PET-OMAD-S (machine-learned potential) gives rock salt TiC [Fm-3m] a mean linear expansion coefficient α at room temperature of 4.109 ppm/K, a Grüneisen parameter at room temperature of 1.167, a C_p(300 K) of 34.98 J/(mol K) and a S(298.15 K) of 26.26 J/(mol K). As measured, TiC (Fm-3m) has a linear thermal expansion coefficient of 7.74 10⁻⁶/K (NaCl type, ceramic, 293 to 1273 K), a heat capacity of 33.8 J/(mol K) (NaCl type) and a standard entropy of 24.23 J/(mol K) (298 K). PET-OMAD-S (machine-learned potential) predicts that AlB2 [P6/mmm] has a mean linear expansion coefficient α at room temperature of 11.75 ppm/K, a Grüneisen parameter at room temperature of 2.021, a C_p(300 K) of 48.90 J/(mol K) and a S(298.15 K) of 35.28 J/(mol K). Experiment gives it a heat capacity of 43.64 J/(mol K) (AlB2 type) and a standard entropy of 34.73 J/(mol K) (298.15 K). PBEsol gives alpha-CsCl [Pm-3m] a mean linear expansion coefficient α at room temperature of 49.46 ppm/K, a Grüneisen parameter at room temperature of 2.263, a C_p(300 K) of 54.12 J/(mol K) and a S(298.15 K) of 102.10 J/(mol K). Experimentally, it has a linear thermal expansion coefficient of 47 10⁻⁶/K (CsCl structure, 300 K, X-ray diffraction), a Grüneisen parameter of 1.97 (expansion), a heat capacity of 52.63 J/(mol K) (B2, 298 K) and a standard entropy of 101.17 J/(mol K) (298 K). PBEsol predicts that LiF has a mean linear expansion coefficient α at room temperature of 31.08 ppm/K, a Grüneisen parameter at room temperature of 1.670, a C_p(300 K) of 42.14 J/(mol K) and a S(298.15 K) of 34.86 J/(mol K). In the lab, it shows a linear thermal expansion coefficient of 33.2 10⁻⁶/K (293 K), a Grüneisen parameter of 1.63 (NaCl structure, from thermal data), a heat capacity of 41.6 J/(mol K) (298.15 K, evaluated compilation) and a standard entropy of 35.9 J/(mol K) (cubic, 298 K). PBEsol predicts that Zn3CdSe4 [Cm] has a mean linear expansion coefficient α at room temperature of 5.881 ppm/K, a Grüneisen parameter at room temperature of 0.645, a C_p(300 K) of 190.88 J/(mol K) and a S(298.15 K) of 307.20 J/(mol K). PET-OMAD-S (machine-learned potential) gives ZrTi3C4 [Pm-3m] a mean linear expansion coefficient α at room temperature of 5.196 ppm/K, a Grüneisen parameter at room temperature of 1.262, a C_p(300 K) of 146.72 J/(mol K) and a S(298.15 K) of 118.40 J/(mol K). PBEsol gives fcc Ca [Fm-3m] a mean linear expansion coefficient α at room temperature of 20.00 ppm/K, a Grüneisen parameter at room temperature of 1.050, a C_p(300 K) of 25.60 J/(mol K) and a S(298.15 K) of 42.30 J/(mol K). In experiments on it, the linear thermal expansion coefficient is 22 10⁻⁶/K (below 300 C), the Grüneisen parameter is 1.16, the heat capacity is 26.28 J/(mol K) (298.15 K) and the standard entropy is 41.63 J/(mol K) (α, 298 K). PBE gives body-centered cubic Li (at 2 GPa) a mean linear expansion coefficient α at room temperature of 25.14 ppm/K, a Grüneisen parameter at room temperature of 0.741, a C_p(300 K) of 22.78 J/(mol K) and a S(298.15 K) of 25.73 J/(mol K). In the lab, Li (Im-3m) at ambient pressure shows a linear thermal expansion coefficient of 46.6 10⁻⁶/K (295 K), a Grüneisen parameter of 0.81 and a standard entropy of 28 J/(mol K) (298.2 K, heat capacity integration). In the lab, Li (bcc, Im-3m) at ambient pressure shows a heat capacity of 24.77 J/(mol K) (293.15 K). PBEsol gives rock salt CaSe [Fm-3m] a mean linear expansion coefficient α at room temperature of 14.61 ppm/K, a Grüneisen parameter at room temperature of 1.466, a C_p(300 K) of 48.48 J/(mol K) and a S(298.15 K) of 69.84 J/(mol K). Experiment gives it a heat capacity of 11.5 cal/(mol K) (298.15 K) and a standard entropy of 67 J/(mol K) (single crystal, 298 K). PET-OMAD-S (machine-learned potential) gives rock salt KBr [Fm-3m] a mean linear expansion coefficient α at room temperature of 42.92 ppm/K, a Grüneisen parameter at room temperature of 1.656, a C_p(300 K) of 52.24 J/(mol K) and a S(298.15 K) of 97.82 J/(mol K). Measurements on it find a linear thermal expansion coefficient of 38 10⁻⁶/K (rock-salt, 300 K), a Grüneisen parameter of 1.43 (adiabatic decompression), a heat capacity of 53.6 J/(mol K) (298 K) and a standard entropy of 95.9 J/(mol K) (cubic, 298 K). PET-OMAD-S (machine-learned potential) predicts that rock salt RbCl [Fm-3m] has a mean linear expansion coefficient α at room temperature of 37.44 ppm/K, a Grüneisen parameter at room temperature of 1.565, a C_p(300 K) of 51.62 J/(mol K) and a S(298.15 K) of 95.90 J/(mol K). As measured, RbCl (Fm-3m) has a linear thermal expansion coefficient of 36 10⁻⁶/K (300 K), a Grüneisen parameter of 1.39 (NaCl structure, from thermal data), a heat capacity of 52.4 J/(mol K) (298.15 K, evaluated compilation) and a standard entropy of 95.9 J/(mol K) (298 K). LDA predicts that Mg4SiGe [P4/mmm] has a mean linear expansion coefficient α at room temperature of 14.19 ppm/K, a Grüneisen parameter at room temperature of 1.360, a C_p(300 K) of 138.78 J/(mol K) and a S(298.15 K) of 163.32 J/(mol K). PET-OMAD-S (machine-learned potential) gives rock salt CaTe [Fm-3m] a mean linear expansion coefficient α at room temperature of 13.86 ppm/K, a Grüneisen parameter at room temperature of 1.321, a C_p(300 K) of 49.02 J/(mol K) and a S(298.15 K) of 80.82 J/(mol K). As measured, it has a standard entropy of 80.8 J/(mol K) (B1, 298.15 K). PET-OMAD-S (machine-learned potential) predicts that Al3In [Pm-3m] has a mean linear expansion coefficient α at room temperature of 2.421 ppm/K, a Grüneisen parameter at room temperature of 0.223, a C_p(300 K) of 95.32 J/(mol K) and a S(298.15 K) of 148.80 J/(mol K). PBEsol predicts that fergusonite YNbO4 [C2/c] has a mean linear expansion coefficient α at room temperature of 8.098 ppm/K, a Grüneisen parameter at room temperature of 1.423, a C_p(300 K) of 115.14 J/(mol K) and a S(298.15 K) of 111.30 J/(mol K). PBEsol gives HfTi3C4 [Pm-3m] a mean linear expansion coefficient α at room temperature of 5.843 ppm/K, a Grüneisen parameter at room temperature of 1.628, a C_p(300 K) of 143.20 J/(mol K) and a S(298.15 K) of 113.92 J/(mol K). PBEsol gives D022 TaAl3 [I4/mmm] a mean linear expansion coefficient α at room temperature of 8.785 ppm/K, a Grüneisen parameter at room temperature of 1.564, a C_p(300 K) of 89.28 J/(mol K) and a S(298.15 K) of 96.12 J/(mol K). In experiments on TaAl3 (I4/mmm), the linear thermal expansion coefficient is 11.7 10⁻⁶/K. LDA gives LiH [Fm-3m] (at 5 GPa) (remark: doubtful) a mean linear expansion coefficient α at room temperature of 16.43 ppm/K, a Grüneisen parameter at room temperature of 0.964, a C_p(300 K) of 23.88 J/(mol K) and a S(298.15 K) of 14.648 J/(mol K). In the lab, LiH (Fm-3m) at ambient pressure shows a linear thermal expansion coefficient of 42.6 10⁻⁶/K (298 to 373 K), a heat capacity of 27.87 J/(mol K) (298 K) and a standard entropy of 20 J/(mol K) (298.15 K). LDA predicts that rock salt ScS has a mean linear expansion coefficient α at room temperature of 11.39 ppm/K, a Grüneisen parameter at room temperature of 1.813, a C_p(300 K) of 45.80 J/(mol K) and a S(298.15 K) of 50.72 J/(mol K). PET-OMAD-S (machine-learned potential) predicts that AlIn3Sb4 [P-43m] has a mean linear expansion coefficient α at room temperature of 6.108 ppm/K, a Grüneisen parameter at room temperature of 0.659, a C_p(300 K) of 191.60 J/(mol K) and a S(298.15 K) of 331.04 J/(mol K). PBEsol gives rock-salt NaBr [Fm-3m] (at 2 GPa) a mean linear expansion coefficient α at room temperature of 26.84 ppm/K, a Grüneisen parameter at room temperature of 1.515, a C_p(300 K) of 49.90 J/(mol K) and a S(298.15 K) of 79.90 J/(mol K). When NaBr (B1, Fm-3m) at ambient pressure is measured, the standard entropy is 86.82 J/(mol K) (298 K). When NaBr (Fm-3m) at ambient pressure is measured, the linear thermal expansion coefficient is 41.8 10⁻⁶/K (300 K) and the heat capacity is 51.38 J/(mol K) (298 K). When NaBr (rock salt, Fm-3m) at ambient pressure is measured, the Grüneisen parameter is 1.672 (300 K). PET-OMAD-S (machine-learned potential) gives Al3Cu [Pm-3m] a mean linear expansion coefficient α at room temperature of 10.45 ppm/K, a Grüneisen parameter at room temperature of 1.020, a C_p(300 K) of 93.00 J/(mol K) and a S(298.15 K) of 128.80 J/(mol K). PBEsol predicts that Al4As3P [P-43m] has a mean linear expansion coefficient α at room temperature of 3.678 ppm/K, a Grüneisen parameter at room temperature of 0.517, a C_p(300 K) of 174.16 J/(mol K), a S(298.15 K) of 208.32 J/(mol K) and a birefringence n_∥ − n_⊥ relative to the optic axis of 0.000. PET-OMAD-S (machine-learned potential) gives Zn2SeO [P-4m2] a mean linear expansion coefficient α at room temperature of 4.266 ppm/K, a Grüneisen parameter at room temperature of 0.500, a C_p(300 K) of 89.96 J/(mol K) and a S(298.15 K) of 123.28 J/(mol K).